PtIrTi2 [P4/mmm]; r2SCAN; mean atomic volume: 15 A^3/atom
MoHfGe [Pnma], +1% uniaxial deformation along [010]; r2SCAN; mean atomic volume: 17 A^3/atom
Al3N2P [P3m1]; TPSS; mean atomic volume: 13 A^3/atom
Ti4AuGaN2 [P-6m2]; r2SCAN; mean atomic volume: 13 A^3/atom
antiperovskite CuCo3N; PET-OMat-S (machine-learned potential); mean atomic volume: 10 A^3/atom
Ta3HfCa3N8 [R-3m]; r2SCAN; mean atomic volume: 13 A^3/atom
BiClF8 [P-1]; HSE06+D3; mean atomic volume: 16 A^3/atom; vs experimental value: volume = 15.43 Å³/atom (diffraction)
Al4Fe7Ge6 [Im-3m]; r2SCAN; mean atomic volume: 13 A^3/atom
ordered Sr0.5Ca0.5Te2 [P4/nbm], +0.8% uniaxial deformation along [110]; HSE06; mean atomic volume: 33 A^3/atom
Ga2MgSr2 [C2/m]; r2SCAN; mean atomic volume: 29 A^3/atom
WYN3 [Pmc21]; PET-MAD-S 1.6 (machine-learned potential); mean atomic volume: 13 A^3/atom
Bi2Ir [P-1]; r²SCAN+D4; mean atomic volume: 26 A^3/atom
CuScF4 [P-43m], at 4 GPa; PET-OMat-S (machine-learned potential); mean atomic volume: 15 A^3/atom
KSb4F13 [I4/m]; r²SCAN+rVV10; mean atomic volume: 15 A^3/atom; vs experimental value: volume = 16.42 Å³/atom (diffraction)
geikielite (TiMgO3) [R-3]; optB86b-vdW; mean atomic volume: 10 A^3/atom; vs experimental value: volume = 10.25 Å³/atom (diffraction)
Zn3Ga3Si2TaO14 [P321]; HSE06; mean atomic volume: 11 A^3/atom
Al3GaBAs5 [R3m]; r2SCAN; mean atomic volume: 21 A^3/atom
Ag4NiPa [Cmcm]; r2SCAN; mean atomic volume: 18 A^3/atom
C24H24FeN6O2Se2 [P-1]; r²SCAN+rVV10; mean atomic volume: 10 A^3/atom
ZrNbZn6 [Cmmm], P4/mmm order; PBEsol; mean atomic volume: 15 A^3/atom
Nd3AsSe2 [Immm]; r²SCAN+rVV10; mean atomic volume: 27 A^3/atom
Sn2AgCuSc2S6 [Cm], -1% uniaxial deformation along [100]; PET-OMAD-S (machine-learned potential); mean atomic volume: 20 A^3/atom
Mn2GeS4 [Pnma]; r2SCAN; mean atomic volume: 20 A^3/atom; vs experimental value: volume = 20.55 Å³/atom (diffraction)
Al12Ti17 [I-43m]; r2SCAN; mean atomic volume: 17 A^3/atom